| Crystal | Space group | Case | Method | Remark | Result | expt. |
|---|---|---|---|---|---|---|
| GdNiSi | I41md | - | HISS | - | computed E_g 0.00 eV | - |
| boron replacing germanium at the interface between NiGe(101) and Ge(111) | - | impurity sheet density 1.79×10¹⁴ cm⁻² | r2SCAN | an idealized interface; this method failed its lab check | E_seg (from bulk Ge) -0.42 eV; interfacial segregation energy relative to bulk NiGe -0.53 eV; E(impurity in NiGe) − E(impurity in Ge) 0.11 eV | - |
| rhombohedral Sc4CoPt2 | R-3m, rhombohedral | - | r2SCAN | - | incompressibility 111 GPa | - |
| hexagonal Mg4W3Mo2N10H2 | P6_3/mmc, hexagonal | - | r²SCAN+rVV10 | - | crystal density 8.42 g/cm3; decomposition energy (negative if stable) 2 meV/atom; atomization energy per atom 5.62 eV atom⁻¹ | - |
| monazite-type CaSO4 | P21/c | at 600 K | r2SCAN | - | median MFP of heat-carrying phonons 2.2 nm; median group velocity v_g of the heat carriers 2.9 km s⁻¹; median relaxation time τ of the heat carriers 0.85 ps | - |
| monoclinic Ba11Cd6Sb12 | C2/m, monoclinic | - | r²SCAN+rVV10 | - | computed E_g 0.45 eV | - |
| monoclinic GaRhF6 | C2/m, monoclinic | - | r²SCAN+rVV10 | - | effective mass of holes at an angle of 2° to [10−1] 3.8 m_0; effective mass of holes at an angle of 2° to [101] 8.0 m_0 | - |
| orthorhombic ordered Cd0.75Hg0.25S | Amm2, orthorhombic | - | v2-sregTM | - | energy at which optical absorption first reaches 10 per micrometre 2.459 eV; reflectance at 589 nm 20.84 %; index of refraction at 589 nm 2.638; extinction coefficient at 589 nm 0.308; index of refraction at 193 nm 2.212; extinction coefficient at 193 nm 1.493 | - |
| monoclinic Pd4CuSn | C2/m, monoclinic | - | r2SCAN | - | ΔE_f -0.32 eV atom⁻¹ | - |
| CrB-type YGe | Cmcm, orthorhombic | - | r2SCAN | - | bulk resistivity at room temperature 28.0 μΩ-cm | resistivity 79 μΩ cm (298 K) |
| orthorhombic Ta3V | Pmm2, orthorhombic | - | r2SCAN | - | atomic volume 17.2 Å^3/atom | - |
| cubic aluminum antimonide | F-43m, cubic | - | PBE+D3 | - | ΔE_f -0.08 eV atom⁻¹ | formation enthalpy -50.2 kJ/mol, or -0.26 eV/atom (cubic, 298 K) |
| monoclinic IGZO | P2/m, monoclinic | Va_Zn-Va_Zn, alloy with ordered site occupancy | HSE06 | v_Zn–v_Zn can rearrange into a lower defect; the host may rearrange around v_Zn(+1); a lower state of v_Zn(+1) may be missing | binding energy E_b (Va_Zn^-2 + Va_Zn^+1 -> (Va_Zn–Va_Zn)^-1, > 0 is attractive) 1.44 eV | - |
| trigonal AlSiCN | P3m1, trigonal | - | WC | - | computed E_g 3.28 eV | - |
| trigonal Y3HfAl8 | P3m1, trigonal | at the lattice parameters of Sc3HfAl8 | BEEF-vdW | - | density of electronic states g(E) within roughly 0.4 eV on either side of the Fermi level 0.491 states/eV per atom | - |
| tetragonal TiZnRhGa | I-4m2, tetragonal | - | PBEsol | without LO-TO splitting | highest-frequency Γ mode without LO–TO splitting 262 cm-1 | - |
| cubic MgTiIrGa | F-43m, cubic | - | r2SCAN | - | 11 component of the elastic stiffness tensor in Voigt notation 195 GPa; 12 component of the elastic stiffness tensor in Voigt notation 145 GPa; 44 component of the elastic stiffness tensor in Voigt notation 117 GPa | - |
| monoclinic AgS | C2/c, monoclinic | - | r2SCAN | - | ΔE_f -0.04 eV atom⁻¹ | - |
| h-boron nitride | - | N_B | PBE0 | the host may rearrange around N_B(-1) | (0/-1) acceptor level above the valence band 5.60 eV | - |
| cubic ZrTiMn4 | F-43m, cubic | double counting: fixed, bands: pbesol, kelvin: 600 | PBEsol+DMFT at 600 K with a fixed double counting, paramagnetic | - | DMFT gap in the paramagnetic phase 0.0 eV; DFT+DMFT mass enhancement factor 1.65; Sommerfeld constant per formula unit calculated within DMFT 47.4 mJ/(mol K²); maximum single-axis long-lived local moment of the paramagnetic phase from DMFT 0.67 Bohr magnetons; largest DMFT instantaneous local moment m_inst along the spin quantisation axis 2.11 Bohr magnetons | - |
| P63/mmc Mo2GaC(10-10) on I4/mmm Ca4P2O(001) | - | - | r²SCAN+rVV10 | - | shortest interfacial contact distance 2.47 Å; interface dipole Δ 1.41 eV | - |
| La2SbTe3 | P4/nmm | - | r2SCAN | doubtful | density of electronic states g(E) within roughly 0.4 eV on either side of the Fermi level 0.206 states/eV per atom | - |
| monoclinic NiCoMoS4 | Pm, monoclinic | - | r²SCAN+rVV10 | the magnetic order is undecided | maximum on-site magnetic moment 0.45 Bohr magnetons; saturation magnetic polarisation J_s 0.06 T; unsigned degree of spin polarisation at E_F 31 %; energy advantage of parallel spin alignment over the best alternative arrangement 0.0 meV per magnetic atom | - |
| tetragonal chromium nitride | I4_1md, tetragonal | - | r2SCAN | - | logarithmic derivative of the magnetic moment with respect to volume 4.66; inverse volume compressibility 223 GPa | CrN (Pnma): bulk modulus 243 GPa (zero-pressure modulus from compression) |